Compound, Space group, Case, measured, Method, Remark, Result
Ta2PtSe4S2, "C2/m, #12", -, -, r²SCAN+rVV10, -, Fermi-level DOS projected onto Pt 5d orbitals (per eV per Pt atom) 0.090; Fermi-level DOS projected onto Ta 5d orbitals (per eV per Ta atom) 0.32; Fermi-level DOS projected onto Se 4p orbitals (per eV per Se atom) 0.058; Fermi-level DOS projected onto S 3p orbitals (per eV per S atom) 0.059
BaZrSi3O9, P-6c2, -, -, r2SCAN, -, average atomic basin volume of barium from Bader analysis 26.7 Å³; average atomic basin volume of zirconium from Bader analysis 9.9 Å³; average atomic basin volume of silicon from Bader analysis 2.8 Å³; average atomic basin volume of oxygen from Bader analysis 16.8 Å³
Cs2LiGdCl6, "Fm-3m, #225", -, -, r²SCAN+rVV10, -, average atomic basin volume of cesium from Bader analysis 36.6 Å³; average atomic basin volume of lithium from Bader analysis 3.7 Å³; average atomic basin volume of gadolinium from Bader analysis 15.8 Å³; average atomic basin volume of chlorine from Bader analysis 31.9 Å³
Nb2MoIr, P4/mmm, -, -, PET-MAD-S 1.6 (machine-learned potential), -, average volume per atom 16.5 Å^3/atom
ordered In0.25Al0.75N, "Cm, #8", "N interstitial (N_i), in equilibrium with the phases into which the crystal would decompose", -, r²SCAN with HSE06 band edges, -, formation energy at the VBM for charge state +3 1.73 eV; formation energy at the VBM for charge state +2 1.46 eV; formation energy at the VBM for charge state +1 1.78 eV; formation energy at the VBM for charge state 0 3.50 eV; formation energy at the VBM for charge state -1 5.92 eV
LaIrO3, "Pnma, #62", -, -, r2SCAN, -, lattice vibrational free energy at 50 K 57 meV/atom; lattice vibrational free energy at 100 K 55 meV/atom; lattice vibrational free energy at 200 K 44 meV/atom; lattice vibrational free energy at 298 K 24 meV/atom; lattice vibrational free energy at 600 K -74 meV/atom; lattice vibrational free energy at 1000 K -261 meV/atom
AlVMoO7, "Pnma, #62", at 600 K, -, r2SCAN, -, intragrain lattice thermal conductivity along a for a grain size of 100 nm 1.2 W/m-K; lattice thermal conductivity along the b axis within a single 100 nm grain 2.9 W/m-K; lattice thermal conductivity along the c axis within a single 100 nm grain 1.1 W/m-K
Pd3Sn2Te2, P21/c, -, -, r2SCAN, -, average atomic basin volume of palladium from Bader analysis 19.4 Å³; average atomic basin volume of tin from Bader analysis 22.9 Å³; average atomic basin volume of tellurium from Bader analysis 27.7 Å³
C6H10GdN3O11P2, C2/c, -, -, r²SCAN+rVV10, -, energy above the hull (EAH) 302 meV/atom; cohesion energy 4.88 eV per atom; theoretical density 2.51 g/cm³
ordered Hf0.25Ti0.75P, "P3m1, #156", -, -, r2SCAN, -, shortest Ti–P bond length 2.44 angstrom; shortest Hf–P bond length 2.55 angstrom
K3Na3CuBr8, C2/m, -, -, r²SCAN+U+rVV10, -, max. atomic-sphere spin moment ms 0.51 μ_B
MnCrGeO6, "P42nm, #102", at 600 K, -, r²SCAN+U, -, intragrain lattice thermal conductivity along a for a grain size of 100 nm 7.9 W/m-K; lattice thermal conductivity along the b axis within a single 100 nm grain 7.9 W/m-K; lattice thermal conductivity along the c axis within a single 100 nm grain 9.1 W/m-K
CaCuGe2O6, "C2/c, #15", -, -, r²SCAN+U, -, number of 3d electrons per copper atom in filled states 9.2; centroid of the occupied Cu 3d PDOS (E_VBM = 0) -3.29 eV; number of 4s electrons per germanium atom in filled states 0.5; centroid of the occupied Ge 4s PDOS (E_VBM = 0) -7.34 eV; number of 4p electrons per germanium atom in filled states 1.0; centroid of the occupied Ge 4p PDOS (E_VBM = 0) -4.07 eV
WGe2, Pnma, holes, -, r²SCAN+SOC, "The undoped crystal's own electrons and holes change the coefficient by 10 μV/K or more up to 10²¹ per cm³ at 300 K, up to 10²¹ at 600 K and up to 10²¹ at 900 K, and the second set's often at heavier doping and lower temperature too. Those values hang on the overlap, and on giving electrons and holes the same relaxation time. HSE06 gives these bands no gap", thermopower at 300 K for a doping level of 1e+19 cm⁻³ 8 uV/K; thermopower at 300 K for a doping level of 1e+20 cm⁻³ 9 uV/K; thermopower at 300 K for a doping level of 1e+21 cm⁻³ 15 uV/K
Mg8CuAg2, "C2/m, #12", -, -, r2SCAN, -, shortest Mg–Cu bond length 2.63 angstrom; shortest Mg–Ag bond length 2.79 angstrom
alpha-quartz BeF2, "P3121, #152", -, -, r2SCAN, -, powder d_eff 0.04 pm/V; maximum SHG coefficient d for parallel pump and harmonic polarizations 0.06 pm/V; Miller's ratio 0.075 pm/V
ordered Hg0.5Cd0.5Te, "P-4m2, #115", -, -, r²SCAN+rVV10, -, Hg c-axis RMS displacement at 298 K 0.215 angstrom; root-mean-square displacement of mercury perpendicular to the c axis at 298 K 0.196 angstrom; Cd c-axis RMS displacement at 298 K 0.164 angstrom; root-mean-square displacement of cadmium perpendicular to the c axis at 298 K 0.170 angstrom; Te c-axis RMS displacement at 298 K 0.145 angstrom; root-mean-square displacement of tellurium perpendicular to the c axis at 298 K 0.149 angstrom
MgGa2Al2, I4/mmm, -, -, r2SCAN, -, elastic constant C11 82.8 GPa; elastic constant C12 78.8 GPa; elastic constant C13 28.1 GPa; elastic constant C33 187 GPa; elastic constant C44 31.2 GPa; elastic constant C66 8.3 GPa
Cs3MnI5, I4/mcm, -, -, r²SCAN+U+rVV10, -, electron eff. mass (ab plane) 13 m0; electron effective mass along [001] 2.3 m0
Ni5Ir, "Cmmm, #65", -, -, r2SCAN, -, "CIELAB lightness L* 86; CIELAB a* 2; CIELAB b* 0.00; CIE 1976 a,b chroma 2"
FePtAl2, Fm-3m, -, -, r2SCAN, -, average atomic basin volume of iron from Bader analysis 15.2 Å³; average atomic basin volume of platinum from Bader analysis 27.1 Å³; average atomic basin volume of aluminum from Bader analysis 5.3 Å³
YIr2GaSi, P4/nmm, -, -, r2SCAN, -, EFG Vzz (Y) 4.56 ×10²¹ V/m²; EFG asymmetry parameter η at the Y site 0.00; EFG Vzz (Ga) -3.28 ×10²¹ V/m²; EFG asymmetry parameter η at the Ga site 0.00; magnitude of CQ(Ga) 13.6 MHz; max. NQR freq. (Ga) 6.78 MHz
NpBr3, "P63/m, #176", -, volume = 29.73 Å³/atom (diffraction), HSE03, -, average volume per atom 30.4 Å^3/atom
TaMo5, "P2/m, #10", -, -, r²SCAN-L, -, average volume per atom 16.1 Å^3/atom